Computed values

Mg$_2$Ti$_2$C (space group No. 166), ISPIN = 1 by r²SCAN -> volume 16.7 Å³/atom
RbTaCl$_6$ (space group No. 216) by r2SCAN+rVV10 -> volume 30.1 Å³/atom
CePtN (space group No. 129) by r²SCAN -> volume 18.5 Å³/atom
fluorite-type PtSn2 (space group Fm-3m) by r²SCAN -> volume 22.7 Å³/atom; vs expt.: volume = 22.19 Å³/atom (diffraction)
RhO$_2$ (space group No. 136), -3% isotropic strain within the (110) plane by PBEsol -> volume 9.8 Å³/atom
Cu$_4$SBr$_2$ (space group No. 4) by r2SCAN+D4 -> volume 19.0 Å³/atom
Ag3In3Bi2 (space group Pm), +1% biaxial strain in the (001) plane by r²SCAN -> volume 24.9 Å³/atom
Na$_2$AgLuCl$_6$ (space group No. 14) by r²SCAN -> volume 24.2 Å³/atom
L10 AgPd by PET-OMAD-S (machine-learned potential) -> volume 15.5 Å³/atom
NaNSiO (space group No. 160) by r²SCAN -> volume 16.3 Å³/atom
CaPt$_4$Si$_4$ (space group No. 87) by PBE -> volume 20.3 Å³/atom
ordered Na$_{0.5}$Li$_{0.5}$GaS$_2$ (space group No. 82) by PW91 -> volume 22.3 Å³/atom
LiMoO$_3$ (space group No. 204) by r²SCAN -> volume 10.3 Å³/atom
wurtzite InN, -1.2% isotropic strain within the (0001) plane by TPSS -> volume 15.8 Å³/atom; vs expt.: unstrained InN (P63mc): volume = 15.39 Å³/atom (diffraction)
PtGaAl (space group No. 62) by r²SCAN -> volume 15.7 Å³/atom
CsIn$_2$As$_2$ (space group No. 139) by PBE -> volume 34.1 Å³/atom
Ba5Mn3O12 (space group R-3m) by r2SCAN+U -> volume 15.4 Å³/atom
LuRu2Si2 (space group I4/mmm) by r²SCAN -> volume 16.1 Å³/atom; vs expt.: volume = 16.06 Å³/atom (diffraction)
CuMgNi3O5 (space group C2/m) by r²SCAN -> volume 9.2 Å³/atom
KGe$_3$NbO$_9$ (space group No. 188) by r2SCAN+rVV10 -> volume 15.2 Å³/atom
YPtSb (space group No. 216), pressure: 2 GPa by rSCAN -> volume 23.4 Å³/atom; vs expt.: YPtSb (F-43m) at ambient pressure: volume = 23.05 Å³/atom (diffraction)
Pd3Ga (space group I4/mmm) by r²SCAN -> volume 14.7 Å³/atom
Pt$_2$Si (space group No. 139), +1.5% isotropic strain within the (001) plane by PBEsol -> volume 15.5 Å³/atom; vs expt.: unstrained Pt2Si (I4/mmm): volume = 15.49 Å³/atom (diffraction)
zinc-blende GaAs (space group No. 216), +3% isotropic strain within the (001) plane by CHGNet 0.3.0+D3(BJ) (machine-learned potential) -> volume 22.5 Å³/atom; vs expt.: unstrained GaAs (F-43m): volume = 22.59 Å³/atom (diffraction)
zinc-blende InP, -0.5% isotropic strain within the (001) plane by GFN1-xTB (tight binding) -> volume 26.6 Å³/atom; vs expt.: unstrained InP (F-43m): volume = 25.03 Å³/atom (diffraction)
KBiS$_2$ (space group No. 166) by PET-OMat-S (machine-learned potential) -> volume 27.8 Å³/atom; vs expt.: volume = 27.18 Å³/atom (293 K, diffraction)
ordered AlP$_{0.5}$Sb$_{0.5}$ (space group No. 115), pressure: 4 GPa by PBE+D3 -> volume 23.5 Å³/atom
Sc$_3$PbSe$_4$ (space group No. 221) by PET-OMAD-S (machine-learned potential) -> volume 22.0 Å³/atom
NbTeSe (space group No. 156) by vdW-DF3-opt2 -> volume 23.8 Å³/atom
O3-lithium cobalt oxide by PBE -> volume 8.3 Å³/atom; vs expt.: volume = 8.06 Å³/atom (diffraction)
CaNiCl$_3$ (space group No. 221) by MACE-MPA-0 (machine-learned potential) -> volume 21.0 Å³/atom
CaIrN (space group No. 131) by r2SCAN+rVV10 -> volume 16.3 Å³/atom